{"compound": "barium technetium bismuth oxide Ba39TcBi16O16", "space_group": "I4/mmm", "method": "r²SCANh", "calculated energy band gap [eV]": 0.95}
{"compound": "KAgGeCl6", "space_group": "F-43m", "method": "hybrid DFT (HSE06)", "lowest optical-branch frequency at the BZ center (negative for an imaginary mode) [cm⁻¹]": -83.49}
{"compound": "alpha-P4S3", "method": "PBE+D3", "average volume per atom [Å³ per atom]": 23.1, "measured": "volume 24.29 Å³/atom (diffraction)"}
{"compound": "CuIn3P2S2", "space_group": "P-4m2", "method": "DFT (r2SCAN)", "average electron effective mass [m0]": 0.09}
{"compound": "Ca3PtGa3Sn2", "space_group": "P-62m", "method": "DFT (r2SCAN)", "unscreened plasma energy of the conduction electrons [eV]": 3.46, "minimum unscreened plasma energy over polarizations [eV]": 3.12, "lowest plasmon energy ħω_pl [eV]": 13.32, "plasmonic figure of merit −ε′/ε″ at 633 nm": 0.02, "solar absorptance of an opaque sample [%]": 43, "light transmittance τv of a 10 nm layer [%]": 19}
{"compound": "indium chloride InCl", "space_group": "Cmcm", "system": "holes", "method": "HSE06 + spin-orbit coupling", "thermopower at 300 K for a doping level of 1e+18 cm⁻³ [uV/K]": 453, "thermopower at 300 K for a doping level of 1e+19 cm⁻³ [uV/K]": 260, "thermopower at 300 K for a doping level of 1e+20 cm⁻³ [uV/K]": 98, "thermopower at 300 K for a doping level of 1e+21 cm⁻³ [uV/K]": 13}
{"compound": "rock-salt ScN", "space_group": "Fm-3m", "method": "DFT (r2SCAN)", "per-axis rms displacement of Sc atoms from equilibrium at 0 K [angstrom]": 0.038, "per-axis rms displacement of N atoms from equilibrium at 0 K [angstrom]": 0.052}
{"compound": "C4H12N2S2Zn", "space_group": "C2/c", "method": "r²SCAN+rVV10", "B/G": 2.53, "longitudinal sound velocity vL [km s⁻¹]": 3.16, "transverse sound velocity [km s⁻¹]": 1.61, "Debye-averaged speed of sound [km s⁻¹]": 1.80, "Debye temperature (ΘD) [K]": 251, "lower limit of lattice thermal conductivity [W m-1 K-1]": 0.78}
{"compound": "magnesium cadmium zinc oxide Mg2CdZn2O5", "space_group": "R3m", "method": "DFT (LDA)", "average volume per atom [Å³ per atom]": 12.2}
{"compound": "Ti-V-Mo compound TiV6Mo2", "space_group": "C2/m", "method": "DFT (r2SCAN)", "main component Vzz of the EFG tensor at Ti [×10²¹ V/m²]": -1.24, "EFG asymmetry parameter η at the Ti site": 0.69, "Ti NQCC (absolute value) [MHz]": 7.41, "highest pure quadrupole resonance frequency of titanium [MHz]": 1.51, "main component Vzz of the EFG tensor at Mo [×10²¹ V/m²]": 1.79, "EFG asymmetry parameter η at the Mo site": 0.85}
{"compound": "Zr-Co-Fe-Ni compound Zr2Co2FeNi", "space_group": "C2/m", "method": "SevenNet-0 (machine-learned potential)", "lowest optical-branch frequency at the BZ center (negative for an imaginary mode) [cm⁻¹]": 86.76}
{"compound": "copper manganese oxide Cu2MnO5", "space_group": "C2/m", "method": "r²SCAN+U", "total magnetic moment per atom [Bohr magnetons per atom]": 0.00}
{"compound": "a-S11Sb59Te30", "method": "r²SCAN+rVV10", "remark": "a learned potential made the glass", "density (d) [g/cm^3]": 5.776, "Young modulus [GPa]": 25.565, "average coordination number Z": 2.766, "bond length (mean) [angstrom]": 2.840, "formation energy relative to the pure elements [eV atom⁻¹]": 0.016}
{"compound": "niobium gallium antimonide Nb5Ga2Sb", "space_group": "I4/mcm", "method": "DFT (r2SCAN)", "CIELAB lightness": 76, "colour parameter a*": 0.00, "CIE b*": 1, "chroma C*": 1}
{"compound": "lanthanum copper aluminum silicide LaCu2Al4Si", "space_group": "P4/nmm", "method": "DFT (r2SCAN)", "main component Vzz of the EFG tensor at La [×10²¹ V/m²]": 9.53, "EFG asymmetry parameter η at the La site": 0.00, "La NQCC (absolute value) [MHz]": 47.5, "highest pure quadrupole resonance frequency of lanthanum [MHz]": 10.2, "main component Vzz of the EFG tensor at Al [×10²¹ V/m²]": 1.71, "EFG asymmetry parameter η at the Al site": 0.76}
{"compound": "aluminum niobium oxide AlNbO4", "space_group": "Fd-3m", "method": "hybrid DFT (HSE06)", "theoretical density [g/cm^3]": 4.201, "mean nearest-neighbour (NN) spacing [angstrom]": 1.787, "cell parameter a [angstrom]": 8.347, "average distance d_avg from Nb to the 4 nearest atoms [angstrom]": 1.838}
{"compound": "RuB2(110)/Tl(0001) interface", "method": "r²SCAN+rVV10", "W_sep [J/m^2]": 1.50, "Wad (capped at 2γ_metal) [J/m^2]": 0.94, "wetting angle [deg]": 0, "interfacial spacing d [angstrom]": 2.37}
{"compound": "thallium nickel cobalt fluoride Tl3Ni2CoF9", "space_group": "P-3m1", "method": "r²SCAN+U", "maximum sphere-projected spin moment [μ_B]": 2.65}
{"compound": "CsRb3Au2HCl", "space_group": "Pm", "method": "DFT (PBEsol)", "remark": "doubtful", "hole conductivity effective mass (directional harmonic mean) [m0]": 0.963}
{"compound": "MgZn2(AsO4)2", "space_group": "P21/c", "method": "DFT (r2SCAN)", "per-axis rms displacement of Mg atoms from equilibrium at 298 K [angstrom]": 0.088, "per-axis rms displacement of Zn atoms from equilibrium at 298 K [angstrom]": 0.096, "per-axis rms displacement of As atoms from equilibrium at 298 K [angstrom]": 0.079, "per-axis rms displacement of O atoms from equilibrium at 298 K [angstrom]": 0.102}
{"compound": "Y2MnGaC", "space_group": "P4/mmm", "method": "DFT (r2SCAN)", "first-neighbor distance r(Mn–C) [angstrom]": 1.97, "first-neighbor distance r(Y–C) [angstrom]": 2.46, "first-neighbor distance r(Y–Ga) [angstrom]": 3.16}
{"compound": "thallium chromium tungsten oxide TlCrWO6", "space_group": "P312", "method": "r²SCAN+U", "avg. Bader charge (Tl) [e]": 1.78, "avg. Bader charge (Cr) [e]": 1.89, "avg. Bader charge (W) [e]": 3.21, "avg. Bader charge (O) [e]": -1.15}
{"compound": "Ti3C2Cl2–single-layer MoSe2 interface", "method": "r²SCAN+rVV10 with HSE06 band edges", "remark": "this method failed a lab check: a barrier's change between two contacts, against spectra", "n-type SBH [eV]": 0.81, "p-type SBH [eV]": 0.996}
{"compound": "BeGeAs2", "space_group": "I-42d", "system": "Al on Be's site, in the growth that favours it most", "method": "r²SCAN with HSE06 band edges", "formation energy ΔEf with the Fermi level at the center of the bandgap [eV]": 0.59}
{"compound": "rubidium thallium chloride Rb5TlCl6", "space_group": "C2/m", "method": "r²SCAN+rVV10", "electron effective mass at 6° from the a axis [m0]": 0.93, "electron effective mass me* along the b direction [m0]": 0.96, "electron effective mass at 6° from the normal to the ab plane [m0]": 2.1}
{"compound": "Bi2S2ICl", "space_group": "Pmm2", "method": "r²SCAN shifted to the HSE06 gap + spin-orbit coupling", "index of refraction for a-polarized light (589 nm)": 3.88, "refractive index along the b axis at 589 nm": 4.87, "index of refraction along c at a wavelength of 589 nm": 3.39}
{"compound": "gold arsenide AuAs", "space_group": "I4/mmm", "method": "DFT (r2SCAN)", "density of states within about 0.2 eV of the Fermi energy [states/eV per atom]": 0.332, "Fermi velocity averaged over the Fermi surface [10⁵ m/s]": 11.16, "direction-averaged Drude plasma frequency [eV]": 7.822, "bare in-plane plasma frequency ωp,ab [eV]": 9.405, "free-carrier plasma energy in the c direction [eV]": 2.579, "mean ρ0 × λ over crystal directions [10⁻¹⁶ Ω m²]": 10.01}
{"compound": "BiInSb2Se6", "space_group": "Cm", "system": "2D sheet, 1 layer", "method": "r²SCAN+D3(BJ)", "remark": "doubtful", "CBM depth below vacuum [eV]": 4.60}
{"compound": "ordered In0.25Al0.75As", "space_group": "I-42m", "method": "r²SCAN+rVV10", "B0 [GPa]": 73}
{"compound": "calcium lanthanum silver germanide CaLaAgGe", "space_group": "F-43m", "method": "DFT (r2SCAN)", "DOS at EF [per eV per atom]": 0.30}
{"compound": "silver bismuth copper selenide AgBi2CuSe4", "space_group": "Pmn21", "method": "r²SCAN+rVV10", "calculated minimum direct band gap with spin-orbit coupling [eV]": 0.67}
{"compound": "CsHS3", "space_group": "P21", "method": "r²SCAN+SOC", "formation energy from the elements [eV atom⁻¹]": -0.58}